First-principles data

crystal; space group; case; experimental value; functional; result
ZnAl4As4S; R3m; +2.4% biaxial (0001) strain at constant perpendicular cell length; -; hybrid DFT (HSE06); calculated bandgap 2.18 eV
Nb3PN; Cmcm; -; -; DFT (r2SCAN); "electric field gradient (EFG) Vzz at phosphorus nuclei -2.00 ×10²¹ V/m²; P-site field-gradient asymmetry parameter 0.21; electric field gradient (EFG) Vzz at nitrogen nuclei -1.45 ×10²¹ V/m²; N-site field-gradient asymmetry parameter 0.91; size of the N NMR quadrupolar coupling CQ 0.715 MHz; maximum nitrogen nuclear quadrupole resonance (NQR) frequency 0.698 MHz"
Cs2KAt3; P-3m1; -; -; r2SCAN+rVV10; "m* of holes parallel to the (001) plane 2.7 m_e; hole effective mass along c 3.1 m_e"
Al5BN3As3; P3m1; neutral vacant aluminum site (VAl) (site 5 of 5), calculated in a cell of 48 atoms; -; DFT-LDA; average DOS within approximately ±0.4 eV of the Fermi level 0.092 states/eV per atom
CsCl-type ScPt; -; -; volume 17.45 Å³/atom (diffraction); vdW-DF3-opt2; average volume per atom 17.6 Å³ per atom
La3RhPdPtSn3; P-6; -; -; DFT (r2SCAN); "bare conduction-electron plasma energy Ep 2.68 eV; smallest eigenvalue of the unscreened plasma frequency tensor 2.26 eV; lowest plasmon energy 13.48 eV; αs (opaque sample) 49 %; light transmittance τv of a 10 nm layer 25 %; hyperbolic bandwidth 0.00 eV"
RuP; Cmcm; -; -; DFT (r2SCAN); average volume per atom 15.1 Å³ per atom
Ba2GeN; Pnma; -; -; r2SCAN+rVV10; formation enthalpy -0.74 eV/atom